Calculated properties

* barium manganese scandium selenide Ba$_2$MnScSe$_5$ (Cmc2$_1$, orthorhombic): r2SCAN+rVV10 EFG V$_{zz}$ (Mn) 1.08 ×10²¹ V/m², quadrupole asymmetry parameter for manganese 0.37, magnitude of C$_Q$(Mn) 8.59 MHz, highest Mn NQR frequency 2.51 MHz, EFG V$_{zz}$ (Sc) 1.43 ×10²¹ V/m², quadrupole asymmetry parameter for scandium 0.77
* TaPd2 (Immm), -2.25% biaxial strain in the (100) plane: DFT-LDA (remark: without LO-TO splitting) maximum zone-center phonon frequency (no LO-TO splitting) 238 cm-1
* La$_2$Mg$_4$RhPd intermetallic (Amm2, orthorhombic): r²SCAN calculated E$_g$ 0.00 eV
* Ge3Te4 (C2/m): r²SCAN density of states within about 0.2 eV of the Fermi energy 0.373 states/eV per atom
* Ga2SiTe5 (P21): r2SCAN+rVV10 calculated E$_g$ 0.85 eV
* LiLa(CO3)2 (C2/c), at 600 K: r²SCAN frequency at 50% cumulative lattice thermal conductivity 59 cm-1, frequency at 90% cumulative lattice thermal conductivity 228 cm-1
* strontium uranium zirconium nitride Sr$_3$UZr$_2$N$_6$ (C2/m, monoclinic), temp. 600 K: r²SCAN 100 × F$_{cubic}$/F$_{harmonic}$ at classical thermal displacements 17, four-phonon percentage of the total scattering rate of heat-carrying phonons 11, percentage contribution of tunneling to thermal conductivity 15
* Cu(111) on β-NaFeO2-structured LiGaO$_2$(010): r2SCAN+rVV10 with HSE06 band edges Schottky barrier height for electrons 1.73 eV
* vanadium boride VB$_3$ (C2/m, monoclinic), (0 0 1) face, film thickness 16.5 Å: mBEEF (remark: doubtful: it includes the strain energy of another functional's geometry) surface energy per unit area 3.58 J m⁻²
* La$_8$Si$_5$Sb (I$\bar{4}$, tetragonal): r²SCAN σ$_{abs}$/V for a small spherical nanoparticle in water at λ = 400–700 nm 15 μm²/μm³, σ$_{abs}$/V for a small spherical nanoparticle in water at λ = 700–1350 nm 5.8 μm²/μm³
* BaGa$_2$SiS$_6$ (P1, triclinic): HSE calculated minimum direct energy gap 3.97 eV, calculated E$_g$^SOC 3.84 eV; vs experiment: BaGa2SiS6 (alloy, R3): band gap = 3.75 eV; BaGa2SiS6 (trigonal, R3): band gap = 3.75 eV
* Ti$_3$MnPt$_{12}$ intermetallic (Im$\bar{3}$m, cubic), using the MnCr$_3$Pt$_{12}$ cell parameters: GGA-PBEsol magnetization M 0.31 Bohr magnetons per atom
* FePt8Ga2 (C2/m): r²SCAN magnetization M 0.38 Bohr magnetons per atom
* Mo$_3$Te$_2$Se$_4$ (P3m1, trigonal): r2SCAN+rVV10 (remark: without LO-TO splitting) maximum zone-center phonon frequency (no LO-TO splitting) 347 cm-1
* yttrium bismuth selenide YBiSe$_2$ (R$\bar{3}$m, rhombohedral): r2SCAN+rVV10 magnetization M 0.00 Bohr magnetons per atom
* Cd5Te4Se (P3m1): HSE06+SOC carrier concentration n = p in the undoped material at 600 K 1.7e+15 cm^-3, carrier concentration n = p in the undoped material at 900 K 6.3e+16 cm^-3
* Cu$_2$ZnSiTe$_3$S (Cm, monoclinic), point defect Mg$_{\mathrm{Cu}}$: HSE (0/+1) level relative to the valence band maximum 1.08 eV, (0/+1) level's depth below the conduction band minimum 0.02 eV
* Sr$_4$Pd$_3$Sn intermetallic (Pmm2, orthorhombic), using the Sr$_4$Ag$_3$Sn cell parameters: GGA-PBEsol density of states within about 0.2 eV of the Fermi energy 0.564 states/eV per atom
* InGa2AlO6 (Cm): r²SCAN cell volume per atom 11.1 Å³ per atom
* strontium lead nitride Sr$_7$Pb$_3$N$_2$ (Cmmm, orthorhombic), (1 1 0) face: r²SCAN surface energy per unit area 0.62 J m⁻²
* Ti$_2$Au$_8$Al intermetallic (Immm, orthorhombic): r²SCAN formation energy per atom -0.30 eV atom⁻¹
* TaW2Mo (Fm-3m), (110) surface, 4.5 Å film: r2SCAN+SOC calculated E$_g$ 0.00 eV
* Ba$_2$Zn$_2$(PO$_4$)$_2$(TeO$_3$) (P2$_1$/c, monoclinic): HSE calculated E$_g$ 5.63 eV
* Cu2InAlS4 (I-42m), -4.5% uniaxial strain along [001]: HSE ⟨ε$_⊥$⟩ 1.656 %